Calculated properties

compound; symmetry; case; method; remark; result; measured
Sc₂Pd₂Ga; C2/c, no. 15; -; DFT-r2SCAN; -; "permittivity at 633 nm (ε1) -5.1; permittivity at 633 nm (ε2) 15"; -
SrCu₄In₂; I4/mcm, no. 140; -; DFT-r2SCAN; -; "interband ε2 (0.5 eV) 89; interband ε2 (0.75 eV) 39; interband ε2 (1 eV) 30; interband ε2 (1.25 eV) 24; interband ε2 (1.5 eV) 17; interband ε2 (2 eV) 12"; -
CuHgF₅; C2/m, no. 12; Ag_Hg, 1 of 4 replaced; vdW-DF2; -; "net spin moment of the cell 0.953 μB; largest spin moment on one atom 0.790 μB"; -
calcium metaborate; Cc, no. 9; -; DFT-r2SCAN; -; "electron mass (at 6° from [101]) 1.5 m_e; electron mass (at 11° from [10−1]) 8.3 m_e; electron mass (along b) 11 m_e"; -
elemental ruthenium; -; -; DFT-PBEsol; -; "elastic constant C33 697.0 GPa; elastic constant C44 204.6 GPa; Poisson's ratio (Hill average) 0.247; longitudinal speed of sound in a polycrystal 7.099 km/s; transverse speed of sound in a polycrystal 4.115 km/s; elastic Debye temperature 573.6 K"; C33 624 GPa (hexagonal, single crystal, 298 K), C44 181 GPa (hcp, 300 K), Poisson's ratio 0.25 (hcp, 298 K, annealed), longitudinal speed of sound 6.534 km/s (298 K), transverse speed of sound 3.93 km/s (single crystal, 295 K), Debye temperature 600 K (hexagonal, approximate)
Hg₂P₂O₇·2H₂O; P1̄, no. 2; mobile holes (h⁺); r2SCAN + spin-orbit coupling; The holes are so heavy that they may hop rather than move in bands, which the calculation assumes; "Seebeck coefficient at 900 K (doping 1e+18 per cm³) 794 μV/K; Seebeck coefficient at 900 K (doping 1e+19 per cm³) 595 μV/K; Seebeck coefficient at 900 K (doping 1e+20 per cm³) 397 μV/K; Seebeck coefficient at 900 K (doping 1e+21 per cm³) 195 μV/K"; -
LiAg₃I₄; I4̄2m, no. 121; (001) in-plane biaxial strain of +3%; r2SCAN+D3(BJ); -; calculated band gap 2.36 eV; -
Mn₂P₅O₁₆; P2/c, no. 13; -; r2SCAN+U shifted to the HSE06 gap; -; "refractive index at 589 nm (at 12° from c) 1.36; refractive index at 589 nm (at 12° from a) 1.85; refractive index at 589 nm (along b) 1.85"; -
Ca₂Ir₃Al₉; Cmcm, no. 63; Va_Ca×, Ca-rich conditions; DFT-r2SCAN; -; formation energy 2.47 eV; -
Ti2Mn2Ir2GaAl; P-4m2; -; DFT (LDA); -; volume 12.9 Å³ per atom; -
Ba2(H2PO3)2(C2O4); C2/c; -; r2SCAN+rVV10; -; "hole mass (along c) 2.7 m_e; hole mass (normal to the bc plane) 31 m_e; hole mass (along b) 38 m_e"; -
HfTaAl₆; P4/mmm, no. 123; -; DFT-r2SCAN; -; "shear modulus 107 GPa; Young's modulus 251 GPa"; -
Sr₂In₃; Cmce, no. 64; -; DFT-r2SCAN; -; states at the Fermi level 0.50 per eV per atom; -
titanium(IV) oxide(B); C2/m, no. 12; -; DFT-HSE06; -; "calculated least direct gap 4.58 eV; calculated band gap with spin-orbit coupling 4.38 eV"; "band gap 3.0 eV (TiO2 (B), n-type); TiO2 (anatase, I41/amd): smallest direct gap 3.5 eV"
VMnP; P6̄2m, no. 189; -; DFT-r2SCAN; -; "nearest neighbours (Mn–P) 2.29 Å; nearest neighbours (V–P) 2.50 Å"; -
Sc2TaNbC4; P2/m; -; DFT-r2SCAN; -; formation energy -0.79 eV per atom; -
CaPt₂Al₃; C2/m, no. 12; -; DFT-r2SCAN; -; formation energy -1.00 eV per atom; -
CaPd₂Al₅; Immm, no. 71; -; DFT-r2SCAN; -; "mean Bader basin volume (Ca) 14.5 Å³; mean Bader basin volume (Pd) 34.5 Å³; mean Bader basin volume (Al) 12.4 Å³"; -
LaBiRuO₅; P1̄, no. 2; NM calculation; r2SCAN+rVV10; -; calculated band gap 0.00 eV; -
AuPO4; I-4; -; DFT-r2SCAN; -; "nearest neighbours (P–O) 1.55 Å; nearest neighbours (Au–O) 1.99 Å"; -
scandium monogermanide; Cmcm, no. 63; -; DFT-r2SCAN; -; "shear modulus 63.7 GPa; Young's modulus 157 GPa; Poisson ratio 0.23; density 5.12 g/cm³; hydrostatic bulk modulus 97.5 GPa; universal anisotropy index 0.87"; -
Ba₂Pt₃IrO₁₂; C2/m, no. 12; -; DFT-r2SCAN; -; "resistivity times mean free path along worst axis 190 ×10⁻¹⁶ Ω m²; spin polarisation of current 17 %"; -
La₈Sb₅Te; I4̄, no. 82; Va_La× (site 1 of 2), pure-element reservoirs, 28-atom supercell; vdW-DF3-opt2; doubtful: it includes the strain energy of another functional's geometry; formation energy 1.80 eV; -
WHfS₂Te₂; P3̄m1, no. 164; at a pressure of 4.5 GPa; r2SCAN+D3(BJ); -; density of states within about 0.4 eV of the Fermi level 0.416 states/eV per atom; -